Calculated properties

We ran GGA-PBE on alpha-CsCl and found that its Poisson's ratio (Voigt–Reuss–Hill average) is 0.280, its polycrystalline longitudinal sound velocity is 2.546 km/s, its S-wave velocity of the polycrystalline material is 1.408 km/s and its Debye temperature from elastic constants is 140.1 K. Measurements on it find a Poisson's ratio of 0.27 (cubic, polycrystal, 293 K), a longitudinal speed of sound of 2.809 km/s (CsCl type, 298 K, Hill average from single-crystal constants, ultrasonic pulse), a transverse speed of sound of 1.576 km/s (CsCl type, 293 K, Hill average from single-crystal constants, ultrasonic pulse) and a Debye temperature of 166 K. We ran GGA-PBEsol on tetragonal ZnBeS2 in P-4m2 (uniaxial strain ∥ [100]: +0.5%) and found that its Poisson's ratio (Voigt–Reuss–Hill average) is 0.274, its polycrystalline longitudinal sound velocity is 6.564 km/s, its S-wave velocity of the polycrystalline material is 3.663 km/s and its Debye temperature from elastic constants is 476.1 K. We ran GGA-PBEsol on half-Heusler CoTiAs and found that its Poisson's ratio (Voigt–Reuss–Hill average) is 0.272, its polycrystalline longitudinal sound velocity is 6.609 km/s, its S-wave velocity of the polycrystalline material is 3.699 km/s and its Debye temperature from elastic constants is 506.8 K. When rock-salt RbF is calculated with GGA-PBE, the Poisson's ratio (Voigt–Reuss–Hill average) is 0.274, the polycrystalline longitudinal sound velocity is 3.393 km/s, the S-wave velocity of the polycrystalline material is 1.894 km/s and the Debye temperature from elastic constants is 218.7 K. Experimentally, it has a Poisson's ratio of 0.276 (298.15 K), a longitudinal speed of sound of 3.42 km/s (rock salt, polycrystal), a transverse speed of sound of 1.82 km/s (rock salt, polycrystal) and a Debye temperature of 228 K. When altaite (PbTe) is calculated with DFT-LDA, the Poisson's ratio (Voigt–Reuss–Hill average) is 0.249, the polycrystalline longitudinal sound velocity is 3.219 km/s, the S-wave velocity of the polycrystalline material is 1.862 km/s and the Debye temperature from elastic constants is 193.1 K. Experimentally, it has a Poisson's ratio of 0.256 (isotropic average of measured elastic constants), a longitudinal speed of sound of 2900 m/s (NaCl type), a transverse speed of sound of 1610 m/s (300 K, ultrasonic pulse-echo) and a Debye temperature of 135.2 K (rocksalt, powder X-ray diffraction). We ran GGA-PBEsol on cubic KF in Fm-3m (pressure: 5 GPa) and found that its Poisson's ratio (Voigt–Reuss–Hill average) is 0.335, its polycrystalline longitudinal sound velocity is 5.443 km/s, its S-wave velocity of the polycrystalline material is 2.714 km/s and its Debye temperature from elastic constants is 355.6 K. Measurements on KF (Fm-3m) at ambient pressure find a Poisson's ratio of 0.28, a longitudinal speed of sound of 4.641 km/s (298 K) and a Debye temperature of 336 K (from elastic constants at 4.2 K). Measurements on KF (rock salt, Fm-3m) at ambient pressure find a transverse speed of sound of 2.609 km/s (298 K, Hill average of single-crystal constants, ultrasonic pulse). We ran PET-OMAD-S (machine-learned potential) on rock-salt BaSe in Fm-3m and found that its Poisson's ratio (Voigt–Reuss–Hill average) is 0.276, its polycrystalline longitudinal sound velocity is 3.617 km/s, its S-wave velocity of the polycrystalline material is 2.012 km/s and its Debye temperature from elastic constants is 203.3 K. When Cr3Si-type Nb3Si is calculated with GGA-PBEsol, the Poisson's ratio (Voigt–Reuss–Hill average) is 0.298, the polycrystalline longitudinal sound velocity is 6.365 km/s, the S-wave velocity of the polycrystalline material is 3.414 km/s and the Debye temperature from elastic constants is 448.6 K. In the lab, it shows a Debye temperature of 310 K (A15). When B3 ZnO (uniaxial strain ∥ [110]: +1.2%) is calculated with GGA-PBEsol, the Poisson's ratio (Voigt–Reuss–Hill average) is 0.376, the polycrystalline longitudinal sound velocity is 5.868 km/s, the S-wave velocity of the polycrystalline material is 2.614 km/s and the Debye temperature from elastic constants is 385.6 K. In experiments on unstrained ZnO (P63mc), the Poisson's ratio is 0.358 (single crystal), the longitudinal speed of sound is 6.33 km/s and the Debye temperature is 414 K (calorimetric, T→0 limit from published cryogenic heat capacities). In experiments on unstrained ZnO (zincite, P63mc), the transverse speed of sound is 2.95 km/s. We ran GGA-PBEsol on GaAlN2 in P3m1 (+1% biaxial strain in the (11-20) plane) and found that its Poisson's ratio (Voigt–Reuss–Hill average) is 0.248, its polycrystalline longitudinal sound velocity is 8.460 km/s, its S-wave velocity of the polycrystalline material is 4.895 km/s and its Debye temperature from elastic constants is 725.3 K.